The measured first ionization energy of Kr is 1351 kJ/mol.

The first ionization energy of Hg is 1007 kJ/mol.

O has a first ionization energy of 1314 kJ/mol.

The first ionization energy of the Si atom is 787 kJ/mol.

The element S has a first ionization energy of 1000 kJ/mol.

The element No has a first ionization energy of 639 kJ/mol.